Simulation summary

orthorhombic iron sesquioxide [Pna2₁], (120) surface plane, O (out of Fe₂O₄) termination above half a plane of O, half a plane of Fe₂O₂, half a plane of Fe₄O₄, half a plane of Fe₂O₂, half a plane of O, Fe, Fe₂O₃ (out of Fe₂O₄) and O, from the bulk band edges
functional: HSE06
surface ionization energy: 7.82 eV
experiment: Fe2O3 (hematite (alpha, corundum type), R-3c): surface ionisation energy 6.6 eV (film, photoelectron spectroscopy)

AsSe2 [C2], sheet, 2 layers
functional: rVV10
remark: doubtful
surface ionization energy: 5.17 eV

lithiowodginite (LiTa₃O₈), (110) surface plane, O termination above O, from the bulk band edges
functional: r2SCAN
surface ionization energy: 9.33 eV

tetragonal AlZrSbO₆ [P4₂nm], (100) surface plane, 3 O termination above AlZrSb, from the bulk band edges
functional: r2SCAN
surface ionization energy: 8.15 eV

rhombohedral Po₂Bi₂S [R3̄m], two-dimensional crystal, 2-layer slab
functional: LDA
surface ionization energy: 4.94 eV

monoclinic SrYScTe₄ [P2/m], (111) surface plane, Te termination above SrYScTe₂, from the bulk band edges
functional: HSE06
surface ionization energy: 4.92 eV

cubic ordered Ga₀.₂₅Al₀.₇₅P [P4̄3m], (210) surface plane, half a plane of GaAl termination above 2 P, from the bulk band edges
functional: r2SCAN
surface ionization energy: 5.71 eV

orthorhombic LaCrS₃ [Pnma], (100) surface plane, S termination above La, from the bulk band edges
functional: r2SCAN
surface ionization energy: 5.44 eV